With r2SCAN+rVV10, we obtain for Ta2Se in P4/nmm, No. 129 (temperature: 300 K) (remark: metallic, and in good metals electrons carry most of the heat; the lattice part leaves out scattering by electrons, so may be too high) a κe at 300 K (Wiedemann–Franz, r2SCAN) of 5.2 W/(m K), a lattice thermal conductivity (κl) along [100] of 17 W/(m K), a b-axis lattice thermal conductivity of 17 W/(m K) and a κL along c of 1.6 W/(m K).
Calculations on Ca2CoRu3Ge4 in P-4m2, No. 115 with r2SCAN yield a magnitude of e²qQ/h at the Co site of 12.8 MHz and a highest zero-field quadrupole resonance frequency of the Co nuclei of 2.74 MHz.
With r2SCAN+rVV10, we obtain for Fm-3m SrCl2(110) on P42/mnm SnO2(110) a work of separation W_sep of 0.883 J/m², a shortest interatomic distance across the interface of 2.40 Å and an interface dipole barrier of -1.80 eV.
Calculations on a film of P2_1/c ZrO2(11-1) on P2/c ZnWO4(111) with r2SCAN+rVV10 yield a work of separation W_sep of 1.64 J/m², a shortest interatomic distance across the interface of 1.97 Å and an interface dipole barrier of -0.842 eV.
With r2SCAN, we obtain for a dilute Zr dopant in Fe2AlB2 MAB phase (remark: it replaces Al; with a chemical potential of -0.51 eV for the replaced atom) a heat of solution with respect to the pure elemental solute of 0.63 eV.
Calculations on As-site Cr in SrAgAsO4 in Cmcm, No. 63 with r2SCAN with HSE06 band edges yield a transition level ε(+/0) measured from the VBM of 1.85 eV, a transition level ε(+/0) measured down from the CBM of 1.27 eV, a transition level ε(0/-) measured from the VBM of 2.75 eV and a transition level ε(0/-) measured down from the CBM of 0.37 eV.
With r2SCAN+rVV10, we obtain for In2Ga2TeSe5 in Cm, No. 8 (remark: doubtful: it includes the strain energy of another functional's geometry) a formation energy of -0.63 eV atom⁻¹.
With r2SCAN, we obtain for Sc2MgHf in R-3m a real part of the dielectric function at 633 nm of -4.9 and an absorptive part ε2 of the complex permittivity for 633 nm light of 19.
Calculations on BaZnSn2F8 in P-1, No. 2 with HSE06 yield a calculated minimum direct band gap of 4.71 eV, a calculated band gap including spin-orbit coupling of 4.61 eV and a calculated Eg^dir (with SOC) of 4.69 eV.
With r2SCAN, we obtain for ZnInGaS4 in I-4, No. 82 (temperature: 600 K) an ω at 50% κph accumulation (100 nm grains) of 50 cm-1 and an ω at 90% κph accumulation (100 nm grains) of 81 cm-1.
Calculations on RhPtZn2 in Fm-3m, No. 225 with PBEsol with spin–orbit coupling yield an Eliashberg coupling constant λ of 0.10, a partial λ of the lowest three phonon branches relative to λ_tot of 48 %, a SC transition temperature (Tc) of 0.00 K, a Tc^aniso of 0.00 K, a phonon-enhanced Sommerfeld coefficient of 3.2 mJ/(K² mol of formula units) and a spin-summed density of states at the Fermi energy of 0.31 per eV per atom.
With PBEsol, we obtain for Sr2AuSb in Fm-3m, No. 225 a mean atomic volume of 29.2 Å³/atom.
With r2SCAN, we obtain for CrFeRh2 in Pmmm, No. 47 a L* (CIELAB colour) of 85, a CIE 1976 a* coordinate of -1, a CIELAB b* of 1 and a chroma (C*ab) of 2.
With vdW-DF3-opt1, we obtain for a neutral C vacancy defect (site 3 of 6) in Si2C3 in Cm, No. 8 (50-atom supercell, Si-rich conditions) an energy of formation of 3.68 eV.
With r2SCAN, we obtain for the (001) surface of Ru7IrO16 in Immm (ending in Ru2O4 over Ru2O4 and Ru2O4) a WF of 4.43 eV.
With r2SCAN+U, we obtain for CuSnTeO6 in C2/c, No. 15 a calculated minimum direct band gap of 1.81 eV and a calculated band gap including spin-orbit coupling of 1.79 eV.
Calculations on Sn3Bi3Sb in P-1 with r2SCAN+rVV10 yield a Bi 6p orbital occupancy per atom of 3.1, a centre of gravity of the occupied Bi 6p states with respect to the Fermi energy of -2.78 eV, a Sb 5s orbital occupancy per atom of 1.7, a centre of gravity of the occupied Sb 5s states with respect to the Fermi energy of -9.12 eV, a Sb 5p orbital occupancy per atom of 3.3 and a centre of gravity of the occupied Sb 5p states with respect to the Fermi energy of -2.93 eV.
Calculations on CaPb4Se3S2 in Cm, No. 8 with PBEsol yield a mean atomic volume of 26.8 Å³/atom.
With r2SCAN+rVV10, we obtain for Sr3PbH2 in Cmcm, No. 63 an E_hull of 0.0 meV/atom, an atomization energy per atom of 2.97 eV atom⁻¹, a density of 4.84 g/cm^3 and a spin-orbit-corrected formation energy per atom of -0.708 eV atom⁻¹.
Calculations on orthoferrite YFeO3 (temperature: 600 K) with r2SCAN+U yield a lattice contribution to the thermal conductivity of 3.0 W/(m K), a lattice contribution to thermal conductivity in the isotopically pure limit of 3.0 W/(m K), a lattice thermal conductivity κL for 100 nm grains of 2.6 W/(m K), a thermal diffusivity α (lattice only) of 0.88 mm²/s, a CV/V of 3.44 MJ/(m³ K) and a specific-heat-weighted anharmonic phonon linewidth in percent of frequency of 5.4.
With r2SCAN, we obtain for a neutral Ho vacancy defect in HoIrIn in P-62m, No. 189 (remark: 4f moments left out) a net moment change per monovacancy (ΔM_vac) of 0.00 μ_B.
Calculations on TiTaAl4 in Amm2, No. 38 with SevenNet-l3i5 (machine-learned potential) yield a formation energy of -0.39 eV atom⁻¹.
With r2SCAN+rVV10, we obtain for C25H27N3O4 in P1, No. 1 a shear modulus G of 3.4 GPa, a Young's modulus E of 9.3 GPa, a Poisson ratio (ν) of 0.36, a density of 1.33 g/cm^3, a bulk modulus (K) of 11.0 GPa and a universal anisotropy index A^U of 1.9.
Calculations on YAlGaN3 in Imm2, No. 44 with PET-OMat-S (machine-learned potential) yield a mean atomic volume of 11.2 Å³/atom.
With HSE06, we obtain for V2MoO8 in Cmm2, No. 35 (uniaxial strain ∥ [001]: -1%) (remark: doubtful: it relaxed to a cell whose proportions differ from the given one's by over 8%) a mean atomic volume of 14.1 Å³/atom. Experimentally, unstrained V2MoO8 (Cmm2) has a volume of 13.18 Å³/atom (diffraction).
Calculations on Sr3Sb2O in Cmcm with r2SCAN+rVV10 yield a Drude plasma energy ħΩ_p of 4.13 eV, a vF,rms of 11.1 ×10⁵ m/s, a ρ0λ product of 32.0 ×10⁻¹⁶ Ω m², a lowest free-carrier plasma energy of 0.13 eV, a maximum plasma frequency of 5.81 eV and a ρ0λ along the best axis of 15.7 ×10⁻¹⁶ Ω m².
With r2SCAN+rVV10 shifted to the HSE06 gap, we obtain for CuAmCl6 in C2/m, No. 12 a calculated excess of the optical onset over the energy gap of 0.60 eV, an energy at which direct absorption first reaches 10 per micrometre of 2.10 eV and a maximum theoretical PV efficiency for a 0.5-micrometer-thick absorber (direct absorption only) of 17.9 %.
With r2SCAN+D3(BJ)-ATM, we obtain for a neutral As vacancy defect (site 5 of 5) in In2Ga4PAs5 in Cm, No. 8 (36 atoms per supercell, pure elements as reference) an energy of formation of 3.13 eV.
With r2SCAN, we obtain for Cu6GaAl in Pmm2, No. 25 a mean atomic volume of 12.1 Å³/atom.
Calculations on Hf4Fe2Al5 in P2/m with r2SCAN yield a calculated band gap including spin-orbit coupling of 0.00 eV.
Calculations on SrCu2(BO3)2 in I4/mcm, No. 140 with r2SCAN yield a net magnetization of 0.00 μ_B/atom.
Calculations on Si5H8Cl4 in I-4, No. 82 with r2SCAN+rVV10 yield a highest phonon frequency ω_max of 2258 cm-1, a ⟨ωph⟩ of 695 cm-1, a first-moment Debye temperature of 1334 K, a width of the widest forbidden frequency range between phonon bands of 1289 cm-1, a zero-point vibrational energy (ZPVE) of 129.3 meV/atom and an isochoric specific heat capacity (298 K) of 0.866 kJ/(kg K).